Calculated properties

| Formula | Space group | Case | Theory | Volume [Å³/atom] | expt. |
|---|---|---|---|---|---|
| Ba2Rb2SbP | P-6m2, #187 | - | r²SCAN | 36.9 | - |
| copper manganese chromium sulfide (CuMn3Cr8S16) | R3m, #160 | - | r²SCAN | 18.1 | - |
| SnSi4CGe4 | I-4m2, #119 | - | GGA-PBEsol | 19.8 | - |
| niobium fluoride (NbF5) | P4/n, #85 | at 4.5 GPa | vdW-DF | 12.7 | NbF5 (C2/m) at ambient pressure: volume = 14.72 Å³/atom (diffraction) |
| lanthanum zinc germanide (La2Zn3Ge) | Pmm2, #25 | - | GGA-PBEsol | 22.5 | - |
| hafnium molybdenum vanadium nitride (HfMo2VN4) | Cm, #8 | - | GGA-PBEsol | 9.9 | - |
| ordered Hf0.75Ti0.25Rh | P4/mmm, #123 | - | r²SCAN | 16.6 | - |
| intermetallic Sr2Ag3In4Sn | P-4m2, #115 | - | r²SCAN | 26.0 | - |
| Na2HgSnS4 | I-4 | - | HSE | 27.2 | - |
| lanthanum nickel gallium carbide (La2NiGaC) | P4/mmm, #123 | - | HSE | 21.3 | - |
| Ca2MnAlO5 | Ima2 | - | r²SCAN | 11.9 | volume = 11.87 Å³/atom (diffraction) |
| intermetallic YPt2Zn3 | Imm2, #44 | - | HSE | 16.9 | - |
| CrO3 | Pnma | - | r2SCAN+rVV10 | 12.7 | CrO3 (Ama2): volume = 14.71 Å³/atom (diffraction) |
| Nb2LaSi2C | P4/mmm, #123 | - | MACE-MPA-0 (machine-learned potential) | 17.7 | - |
| ordered Hf1.5Zr0.5Sn | P-4m2, #115 | -1% biaxial strain in the (001) plane | r²SCAN | 22.2 | - |
| C9H6CrO3 | P21/m | at 1 GPa | r2SCAN+rVV10 | 9.8 | C9H6CrO3 (P21/m) at ambient pressure: volume = 11.10 Å³/atom (100 K, diffraction) |